[r2SCAN meta-GGA] orthorhombic CmRhIr (Imma): interband ε2 (3 eV) = 16, interband ε2 (5 eV) = 9.3
[r²SCAN+rVV10] monoclinic Ba2 S6 Sm1 U1 (P21/c): net moment without 4f moments = 0.00 μB per formula unit
[r²SCAN+U] trigonal Ba1 Br6 Ce1 In1 (P-31c): other spins edge below the valence band top = 0.26 eV, other spins edge above the conduction band bottom = 0.84 eV
[DFT (PBEsol)] rhombohedral Cd8 S6 Se1 Te1 (R3m): volume = 26.2 Å³/atom
[r2SCAN meta-GGA] triclinic Ag1 Al1 Ga6 (P-1): states at the Fermi level per eV per atom of its element (Ag 4d) = 0.058, states at the Fermi level per eV per atom of its element (Ga 4s) = 0.077, states at the Fermi level per eV per atom of its element (Ga 4p) = 0.28, states at the Fermi level per eV per atom of its element (Al 3p) = 0.22
[HISS] tetragonal Cu1 Sr2 (I4/mcm), in the Sr2Au lattice: density of states within about 0.2 eV of the Fermi level = 0.667 states/eV per atom
[HSE06 hybrid DFT] hexagonal Ga2 Pd1 Pt1 Ti2 (P-6m2): density of states within about 0.2 eV of the Fermi level = 0.429 states/eV per atom
[HSE06 hybrid DFT] tetragonal O6 Rh2 U1 (P42/mnm): calculated least direct gap = 2.19 eV
[revTPSS] PdCd2 (P-3m1): density of states within about 0.2 eV of the Fermi level = 0.368 states/eV per atom, mean Fermi velocity = 8.435 10⁵ m/s
[r²SCAN shifted to the HSE06 gap] orthorhombic Ga1 S9 Sb1 Tb4 (Aea2): refractive index at long wavelengths = 2.65, electronic permittivity = 7.04, refractive index at 589 nm = 2.84, birefringence at long wavelengths = 0.120, birefringence at 589 nm = 0.159, Abbe number = 11
[r2SCAN meta-GGA] MnNpO4(OH)2 (P-1): energy above hull = 120 meV/atom, cohesive energy = 4.92 eV/atom, density = 6.07 g/cm³, formation energy with spin-orbit coupling = -2.014 eV/atom
[DFT-LDA] trigonal Al2 C3 Ta1 (P-3m1): formation energy = 0.06 eV/atom
[r2SCAN meta-GGA] CaZn7O12 (Im-3), +3% biaxial strain in the (001) plane, other dimensions held: density of states within about 0.4 eV of the Fermi level = 0.858 states/eV per atom, energy relative to the unstrained cell = 17.54 meV/atom, mean in-plane stress, positive in tension = 8.627 GPa
[r2SCAN meta-GGA] Sc3RuGa3Sn2 (P-62m): mean Bader charge (Sc) = 1.52 e, mean Bader charge (Ru) = -1.36 e, mean Bader charge (Ga) = -0.12 e, mean Bader charge (Sn) = -1.41 e
[DFT (PBEsol)] tetragonal Pd5 Pt1 (P4/mmm): bulk modulus = 219 GPa
[r²SCAN+rVV10] orthorhombic Si2 Te1 (Cmcm), (010) slab, top layer Te, then Si: cleavage energy = 20.6 meV/Å², tensile surface stress averaged over directions = 0.1 N/m
[r2SCAN meta-GGA] orthorhombic Ir1 Ru5 Tc2 (Amm2): absorption of a small sphere in water (400 to 700 nm) = 5.1 μm²/μm³, absorption of a small sphere in water (700 to 1350 nm) = 3.2 μm²/μm³
[r²SCAN+rVV10] Rb2K2CdAs2 (R-3m): electron density of states mass = 0.26 m_e, effective density of conduction states at 300 K = 3.2e+18 per cm³, distance to the next conduction band = 1.89 eV, hole mass = 2.5 m_e, hole density of states mass = 4.9 m_e, effective density of valence states at 300 K = 2.7e+20 per cm³
[r2SCAN meta-GGA] cubic Al2 C1 Ta3 (P4132), Al-site Zn, on 1 of 8 sublattice sites: lattice constant a = 7.057 Å, mean distance from the doped site to its 12 nearest neighbours = 2.861 Å, change in volume per atom = -0.250 %
[r2SCAN meta-GGA] monoclinic Ca1 Ga1 Zn1 (C2/m): plasma frequency = 4.29 eV, rms Fermi velocity = 6.19 ×10⁵ m/s, resistivity times mean free path = 17.9 ×10⁻¹⁶ Ω m², lowest plasma frequency = 3.55 eV, highest plasma frequency = 4.75 eV, resistivity times mean free path along best axis = 15.1 ×10⁻¹⁶ Ω m²
[HSE06 hybrid DFT] wurtzite BeO (P63mc), H in an interstitial position: transition level above valence band (+1/-1) = 5.51 eV, transition level below conduction band (+1/-1) = 4.07 eV
[r²SCAN+rVV10] rhombohedral Ca1 Mg1 Te2 (R-3m): mean Bader charge (Ca) = 1.46 e, mean Bader charge (Mg) = 1.65 e, mean Bader charge (Te) = -1.56 e
[r2SCAN meta-GGA] BaSrH2F6 (C2/c): energy above hull = 35 meV/atom, cohesive energy = 4.58 eV/atom, density = 4.39 g/cm³
[r²SCAN+rVV10] MoP(0001)/trigonal Si3N4(10-10) (remark: this method failed a lab check: work of separation): work of separation = 3.40 J/m²
[PET-MAD-S 1.6 (machine-learned potential)] NaCl-type ZnTe: volume = 23.5 Å³/atom; vs lab value: ZnTe (F-43m): volume = 28.22 Å³/atom (diffraction)
[r²SCAN+U] triclinic Cu1 Mo12 O48 Zn11 (P1): site moments (Cu) = 0.73 μB
[r2SCAN meta-GGA] HfCu5Al7 (Imm2): mean energy of a set of vacancies = 0.57 eV
[HSE06 hybrid DFT] trigonal Mg3 N2 (P-3m1): calculated band gap = 2.85 eV; vs lab value: Mg3 N2 (Ia-3): band gap = 2.8 eV
[r²SCAN+rVV10] rhombohedral Cl6 Mg1 Rb2 Zn1 (R-3m): electron density of states mass = 0.62 m_e, effective density of conduction states at 300 K = 1.2e+19 per cm³, distance to the next conduction band = 0.80 eV, hole mass = 2.7 m_e, hole density of states mass = 2.3 m_e, effective density of valence states at 300 K = 8.9e+19 per cm³
[r2SCAN meta-GGA] orthorhombic Cu1 O3 Y1 (Pnma), T = 300 K: lattice thermal conductivity = 9.4 W/(m K), isotopically pure lattice thermal conductivity = 9.5 W/(m K), lattice thermal conductivity in 100 nm grains = 6.4 W/(m K), lattice thermal diffusivity = 3.3 mm²/s, isochoric heat capacity = 2.87 MJ/(m³ K), heat capacity weighted anharmonic linewidth percent of frequency = 1.3
[r2SCAN meta-GGA] tetragonal Mn3 Ta4 (I4/mmm): formation energy = -0.10 eV/atom
[r2SCAN meta-GGA] orthorhombic Fe5 Ti1 (Cmmm), (021) slab: surface energy = 2.54 J/m2